Computed values

| Formula | Symmetry | System | Functional | Average volume per atom [A^3/atom] | experiment |
|---|---|---|---|---|---|
| Sn<sub>2</sub>Ba<sub>3</sub>Sb<sub>4</sub> | No. 12 | - | r2SCAN+rVV10 | 36.6 | - |
| Al<sub>3</sub>Ga<sub>3</sub>In<sub>2</sub>As<sub>8</sub> | No. 156 | - | GGA-PBEsol | 24.1 | - |
| AlTaZrC | No. 187 | - | r²SCAN | 15.6 | - |
| CdO | Fm-3m | +0.8% biaxial strain in the (001) plane | TM | 13.3 | unstrained CdO (Fm-3m): volume 12.94 Å³/atom (diffraction) |